{"compound": "InAl3N3P", "space_group": "Pm", "method": "DFT (r2SCAN)", "calculated electronic band gap [eV]": 0.23}
{"compound": "Sc5Rh4Sn", "space_group": "P4/mmm", "system": "(110) face, 8.9 Å thick", "method": "hybrid DFT (HSE06)", "calculated electronic band gap [eV]": 0.00}
{"compound": "Mg2CoSn", "space_group": "P6_3/mmc", "system": "-0.5% equibiaxial strain in (0001)", "method": "PBEsol+DMFT", "calculated electronic band gap [eV]": 0.00}
{"compound": "half-Heusler ErPtBi", "method": "hybrid DFT (HSE06)", "remark": "4f levels left out", "calculated electronic band gap [eV]": 0.00}
{"compound": "LuZnPO", "space_group": "R-3m", "method": "mTASK", "calculated electronic band gap [eV]": 2.19}
{"compound": "LaAlWO6", "space_group": "P312", "method": "LAK", "calculated electronic band gap [eV]": 3.78}
{"compound": "ordered AlTe0.5S2.5", "space_group": "P1", "method": "r²SCAN+rVV10", "calculated electronic band gap [eV]": 1.89}
{"compound": "breathing pyrochlore LiInCr4S8", "method": "DFT (r2SCAN)", "calculated electronic band gap [eV]": 0.97}
{"compound": "In4SnTe4", "space_group": "Pa-3", "method": "HSEsol", "calculated electronic band gap [eV]": 1.22}
{"compound": "InNb3Te3", "space_group": "P2_1/m", "method": "r²SCAN+rVV10", "calculated electronic band gap [eV]": 0.00}
{"compound": "PdCu", "space_group": "R-3m", "system": "cell parameters taken from PdAg", "method": "hybrid DFT (HSE06)", "calculated electronic band gap [eV]": 0.00, "lab value": "unstrained PdCu (Pm-3m): band gap 0 eV (metallic, no gap)"}
{"compound": "Sr2Ag4InBi3", "space_group": "P-4m2", "method": "hybrid DFT (HSE06)", "calculated electronic band gap [eV]": 0.00}
{"compound": "Cs2AgFe3F12", "space_group": "P-1", "method": "hybrid DFT (HSE06)", "calculated electronic band gap [eV]": 3.01}
{"compound": "MnBAsO", "space_group": "Pmc2_1", "system": "under an applied pressure of 3 GPa", "method": "DFT (PBEsol)", "calculated electronic band gap [eV]": 0.00}
{"compound": "ordered LiIn0.5Ga0.5SeTe", "space_group": "P1", "method": "DFT (PBEsol)", "calculated electronic band gap [eV]": 0.30}
{"compound": "InS (indium monosulfide)", "space_group": "P-6m2", "system": "cell parameters taken from InSe", "method": "r²SCANh", "calculated electronic band gap [eV]": 1.38, "lab value": "unstrained InS (orthorhombic, Pnnm): band gap 2.07 eV (4.2 K)"}
{"compound": "ordered Nb2MoSi1.5Ge0.5", "space_group": "Amm2", "method": "vdW-DF3-opt2", "calculated electronic band gap [eV]": 0.00}
{"compound": "MnPdTe4", "space_group": "C2/m", "system": "(010) surface, 8.0 Å film", "method": "hybrid DFT (HSE06)", "calculated electronic band gap [eV]": 0.00}
{"compound": "BiSc6Se4", "space_group": "Cmcm", "method": "r²SCAN+rVV10", "calculated electronic band gap [eV]": 0.00}
{"compound": "Ni5Au", "space_group": "P4/mmm", "method": "OFR2", "calculated electronic band gap [eV]": 0.00}
{"compound": "RuPt", "space_group": "R-3m", "method": "hybrid DFT (HSE06)", "calculated electronic band gap [eV]": 0.00}
{"compound": "Cs2LuInI6", "space_group": "I4/mmm", "method": "r²SCANh", "calculated electronic band gap [eV]": 3.34}
{"compound": "RbBaAs", "space_group": "F-43m", "system": "cell parameters taken from RbBaP", "method": "SCAN0", "calculated electronic band gap [eV]": 2.25}
{"compound": "Li3SbNi2O6", "space_group": "C2/m", "system": "(010) face, 13.4 Å thick", "method": "PBEsol+DMFT", "calculated electronic band gap [eV]": 4.16}